| Formula | Space group | Case | Theory | Remark | Result | experiment |
|---|---|---|---|---|---|---|
| Pt₆Ba₂SiSb | C2/m | - | r²SCAN | - | dNN(Pt–Si) 2.42 Å; dNN(Pt–Sb) 2.65 Å; dNN(Ba–Pt) 3.20 Å | - |
| RhLiRb₂F₆ | Fm-3m | - | HSE | doubtful | hole effective mass mh* harmonically averaged over directions 6.072 m_0 | - |
| La6Mg4Pd13 | Im-3m | - | r²SCAN | - | interband part of Im ε(ω) at a photon energy of 0.5 eV 61; interband part of Im ε(ω) at a photon energy of 0.75 eV 39; interband part of Im ε(ω) at a photon energy of 1 eV 26; interband part of Im ε(ω) at a photon energy of 1.25 eV 29; interband part of Im ε(ω) at a photon energy of 1.5 eV 23; interband part of Im ε(ω) at a photon energy of 2 eV 19 | - |
| Ti₆ON₅ | C2/m | (10-1) surface plane | r²SCAN | - | specific surface energy 1.51 J/m2 | - |
| ErCd3 | Cmcm | (110) surface, ending in Cd over Cd and Cd | r²SCAN | - | specific surface energy 0.83 J/m2 | - |
| SrMgZn10 | Pmmm | - | r²SCAN | - | reflectance dip wavelength 610 nm; reflectivity at the dip 66 % | - |
| RhB | Pnma | - | r²SCAN | - | cell volume per atom 9.7 A^3/atom | - |
| RhIr3 | Cmmm | - | DFT-LDA | - | cell volume per atom 13.7 A^3/atom | - |
| InAsO₃ | Pnma | - | r²SCAN | - | effective mass of electrons 0.88 m_0 | - |
| Ag₂SrO₂ | I4₁/amd | electrons in the conduction band | r²SCAN with spin–orbit coupling | - | thermopower S with 1e+18 carriers/cm³ at 600 K -596 μV/K; thermopower S with 1e+19 carriers/cm³ at 600 K -398 μV/K; thermopower S with 1e+20 carriers/cm³ at 600 K -204 μV/K; thermopower S with 1e+21 carriers/cm³ at 600 K -54 μV/K | - |
| alpha-cristobalite SiO2 | P41212 | +1% biaxial strain in the (110) plane | r²SCAN | - | cell volume per atom 14.6 A^3/atom | unstrained SiO2 (P41212): volume = 14.36 Å³/atom (301 K, diffraction) |
| ZrZnCa₂S₅ | Cmc2₁ | - | r²SCAN | - | energy above the ground-state hull 60 meV per atom; cohesive energy (E_coh) 4.75 eV/atom; mass per unit volume 3.41 g/cm³ | - |
| TiSrGe₃ | P6₃/mmc | - | r²SCAN | - | plasma frequency ωp 2.15 eV; root-mean-square Fermi velocity 2.94 ×10⁵ m/s; product of resistivity and mean free path 37.2 ×10⁻¹⁶ Ω m²; smallest principal plasma frequency 2.05 eV; plasma frequency along the direction where it is highest 2.20 eV; ρ0λ along the best axis 36.8 ×10⁻¹⁶ Ω m² | - |
| PdSrGe | P2₁/c | - | r²SCAN | - | real dielectric function ε1(633 nm) -2.6; imaginary dielectric function ε2(633 nm) 16 | - |
| Sr₂PdO₃(001) [Immm]/BN(110) [F-43m] | - | - | r²SCAN+rVV10 with HSE06 band edges | - | valence band offset ΔEv (positive if lower in BN) 2.57 eV; conduction band offset ΔEc (positive if lower in BN) -1.19 eV | - |
| Fe₅TaTi₄ | P4/mmm | - | r²SCAN | - | ρλ along the worst axis 21.6 ×10⁻¹⁶ Ω m² | - |
| AgIn2SbTe2 | I-4m2 | - | HSE06 with spin–orbit coupling | - | σ/τ at zero doping and T = 600 K 0.13 ×10¹⁸ per Ω m s; σ/τ at zero doping and T = 900 K 0.56 ×10¹⁸ per Ω m s | - |
| GeO₂N | Pm | - | r²SCAN and r²SCAN+rVV10 | signs depend on the cell's orientation | electro-optic coefficient r53 0.15 pm/V; electro-optic coefficient r23 -0.07 pm/V; electro-optic coefficient r42 -0.03 pm/V; electro-optic coefficient r51 -0.02 pm/V | - |
| Mn6FePt | P4/mmm | - | r²SCAN | - | interband part of Im ε(ω) at a photon energy of 0.5 eV 31; interband part of Im ε(ω) at a photon energy of 0.75 eV 30; interband part of Im ε(ω) at a photon energy of 1 eV 26; interband part of Im ε(ω) at a photon energy of 1.25 eV 26; interband part of Im ε(ω) at a photon energy of 1.5 eV 27; interband part of Im ε(ω) at a photon energy of 2 eV 21 | - |
| Ga₃Al₂N₃O₃ | Pmm2 | - | r²SCAN | - | average distance from Ga to its 4 nearest neighbors 1.908 Å | - |
| AgPtSc | Cmcm | - | r²SCAN | - | interband part of Im ε(ω) at a photon energy of 3 eV 8.4; interband part of Im ε(ω) at a photon energy of 5 eV 11 | - |
| Zn₆AuAg₂ | C2/c | - | r²SCAN | - | mean Bader effective charge QB of Ag -0.31 e; mean Bader effective charge QB of Au -0.86 e; mean Bader effective charge QB of Zn 0.25 e | - |
| BaCaPd2In4 | Amm2 | - | r²SCAN | - | formation energy per atom -0.67 eV/atom | - |
| FeZrP | P-62m | - | r²SCAN | - | cell volume per atom 14.5 A^3/atom | - |
| Zn₂PtY | Cmcm | - | r²SCAN | - | mean Bader effective charge QB of Y 1.73 e; mean Bader effective charge QB of Pt -1.58 e; mean Bader effective charge QB of Zn -0.07 e | - |
| Rb4PoSe | P4/mmm | - | r²SCAN+rVV10 | - | electron effective mass in the ab plane 0.31 m_0; c-axis electron effective mass 0.29 m_0 | - |
| Fe₂BaSe₄ | I4/m | - | r²SCAN and HSE06 | has imaginary modes | high-frequency dielectric constant 7.42; refractive index n 2.72; refractive index anisotropy (Δn) 0.427; electronic zero-frequency reflectivity R(0) 0.214; electronic contribution to the polarizability 29.7 Å³ per formula unit; ωLO,max 300 cm⁻¹ | - |
| GaPdCe | Pnma | - | r²SCAN | - | mass per unit volume 8.36 g/cm³ | - |
| DyPmRb₂Se₄ | P2/m | - | r²SCAN+rVV10 | - | effective mass of electrons along the crystallographic b axis 0.47 m_0; electron effective mass along a 0.51 m_0; me* (⊥ ab) 0.73 m_0 | - |
| K3Lu(BO3)2 | Pnnm | - | r²SCAN | - | energy above the ground-state hull 0.0 meV per atom; cohesive energy (E_coh) 5.72 eV/atom; mass per unit volume 3.97 g/cm³ | - |
| Y₂PTe | R3m | - | r²SCAN+rVV10 | - | interband part of Im ε(ω) at a photon energy of 3 eV 6.9; interband part of Im ε(ω) at a photon energy of 5 eV 8.3 | - |
| Ag8SiS6 | Pna21 | - | r²SCAN+rVV10 | it relaxed far from the starting structure | cell parameter a 14.986 Å; b-axis length 7.384 Å; c lattice constant 10.478 Å | a = 15.024, b = 7.428, c = 10.533 Å (diffraction, on the paper's own axes) |